In experiments on unstrained SiC (6H, P63mc), the thermal conductivity is 4.9 W/(cm K) (in the basal plane, 298 K) and the thermal conductivity is 273 W/(m K) (single crystal, along c, 300 K, semi-insulating). In experiments on unstrained SiC (hexagonal (4H/6H)), the thermal conductivity is 500 W/(m K). With PET-MAD-S 1.6 (machine-learned potential), we obtain for 2H-SiC (space group P6_3mc, No. 186) (+2.4% uniaxial strain parallel to [0001]) a mean lattice thermal conductivity at 300 K of 400.7 W/(m K), a lattice thermal conductivity across the c axis at 300 K of 416.5 W/(m K), a lattice thermal conductivity along the c axis at 300 K of 369.1 W/(m K) and a mean lattice thermal conductivity at 300 K with a single isotope of each element of 439.4 W/(m K). Calculations on AlB2-type PuB2 with GGA-PBE yield a formation energy of -0.43 eV/atom. Calculations on MnMoCl6 (manganese molybdenum chloride) (space group R-3, No. 148) with r2SCAN+U+rVV10 yield a formation energy of -1.25 eV/atom. In experiments on LuOs3B2 (P6/mmm), the volume is 13.16 Å³/atom (diffraction). Calculations on LuOs3B2 (lutetium osmium boride) (space group Imma, No. 74) (ISPIN = 1) with GGA-PBE yield a volume of 13.3 Å³/atom. Calculations on U2Pt5In4 (space group P-3m1) with r²SCAN yield a largest atomic moment of 2.25 μB, a magnetisation of 0.00 T, a size of the spin polarisation at Fermi level of 0.0 % and a lead of parallel spins over the best other order of -59 meV per magnetic atom. Calculations on the Li-Eu-Cu compound Li2EuCu2 (space group I4/mmm, No. 139) with r²SCAN yield a largest atomic moment of 6.82 μB, a magnetisation of 0.87 T, a size of the spin polarisation at Fermi level of 31 % and a lead of parallel spins over the best other order of 3 meV per magnetic atom. With r²SCAN, we obtain for Co4NiZn (space group Amm2) a density of 9.01 g/cm³, an energy above competing phases of 107 meV/atom, a cohesive energy of 4.15 eV/atom and a states at Fermi level of 0.54 per eV per atom. In the lab, unstrained AlAs (F-43m) shows a longitudinal speed of sound of 5.7 km/s (approximate, derived from GaAs/AlAs superlattice line frequencies with elastic model, along growth axis, Raman folded acoustic phonons). In the lab, unstrained AlAs (cubic, F-43m) shows a Debye temperature of 417 K (300 K). In the lab, unstrained AlAs (zincblende, F-43m) shows a Poisson's ratio of 0.3. Calculations on AlAs (aluminum arsenide) (-2.4% equibiaxial strain in (110)) with GGA-PBEsol yield a Poisson's ratio (Hill average) of 0.287, a longitudinal speed of sound in a polycrystal of 5.923 km/s, a transverse speed of sound in a polycrystal of 3.235 km/s and an elastic Debye temperature of 382.7 K. With r2SCAN+rVV10, we obtain for the (0001) surface of Zn2OF2 (space group P-3m1) a surface ionization energy of 8.09 eV. With WC, we obtain for RbBiS2 (space group R-3m) (remark: doubtful: it includes the strain energy of another functional's geometry) a formation energy of -0.81 eV/atom. Calculations on CoFe3Al2O8 (cobalt iron aluminum oxide) (space group C222_1, No. 20) with r2SCAN+U yield a net magnetic moment of 0.21 μB/atom. Calculations on KPtF6 (potassium platinum fluoride) (space group R-3, No. 148) with r²SCAN yield a density of 5.01 g/cm³, an energy above competing phases of -55 meV/atom, a cohesive energy of 3.41 eV/atom and a states at Fermi level of 0.75 per eV per atom. With r²SCAN, we obtain for K2ThMo3O12 (potassium thorium molybdenum oxide) (space group C2/c, No. 15) (window: 120 400) a scattering efficiency of the strongest Raman line between 120 and 400 cm⁻¹ of 115.9 10⁻⁹ per cm and steradian, a scattering efficiency of all the Raman lines between 120 and 400 cm⁻¹, longitudinal ones aside of 452.0 10⁻⁹ per cm and steradian, a share of the strongest Raman line between 120 and 400 cm⁻¹ in the spectrum's area of 11 % and a highest vibration at Γ, without the longitudinal shift of 970 cm⁻¹. Calculations on Cs2FeCl5 (cesium iron chloride) (space group P4/mmm, No. 123) with r2SCAN+rVV10 yield a formation energy of -1.82 eV/atom. With isotropic Eliashberg theory in r2SCAN, we obtain for Ru2ZnB (space group Amm2) a superconducting temperature by isotropic Eliashberg theory in r2SCAN of 0.0 K. With r2SCAN+rVV10, we obtain for BaSn2SeI4 (space group I4/mcm, No. 140) a hole mass in the heaviest direction of 33.28 mₑ, a holes' distance to the next band at their edge of 0.00 eV, an electrons' least distance to the next band, among the states near their edge of 0.10 eV and a holes' least distance to the next band, among the states near their edge of 0.00 eV. With GGA-PBEsol, we obtain for cubic SrF2 (space group Fm-3m, No. 225) (under an applied pressure of 15 GPa) a calculated band gap of 7.77 eV. Calculations on WGeSi (space group I4mm, No. 107) with GGA-PBEsol yield a lattice constant a of 3.254 Å, a lattice constant c of 8.003 Å, a density of 11.15 g/cm³ and a mean distance to the nearest neighbour of 2.626 Å. When NbRh (P4/mmm) is measured, the volume is 15.38 Å³/atom (diffraction). Calculations on NbRh (space group P63/mmc) with PW91 yield a volume of 18.2 Å³/atom. With HSE06, we obtain for Hf2ON2 (space group P-3m1, No. 164) a calculated least direct gap of 3.09 eV. Experiment gives LiRhGa2 (Fm-3m) a volume of 13.55 Å³/atom (diffraction). With PET-OMAD-S (machine-learned potential), we obtain for full-Heusler LiRhGa2 a volume of 13.4 Å³/atom. Calculations on ThFe2Si2 (thorium iron silicide) (space group I4/mmm, No. 139) with GGA-PBE yield a volume of 15.7 Å³/atom. With GGA-PBEsol, we obtain for wurtzite BeTe (space group P6_3mc, No. 186) a lowest optical phonon at the zone centre (negative if imaginary) of 65.59 cm⁻¹, a mean lattice thermal conductivity at 300 K of 67.80 W/(m K), a lattice thermal conductivity across the c axis at 300 K of 69.45 W/(m K), a lattice thermal conductivity along the c axis at 300 K of 64.49 W/(m K) and a mean lattice thermal conductivity at 300 K with a single isotope of each element of 132.1 W/(m K). In the lab, RuPS (P21/c) shows a density of 6.04 g/cm³ (arsenopyrite type, 298 K, X-ray density). With GGA-PBE, we obtain for RuPS (space group P2_1/c, No. 14) a density of 5.91 g/cm³ and a cohesive energy of 5.10 eV/atom.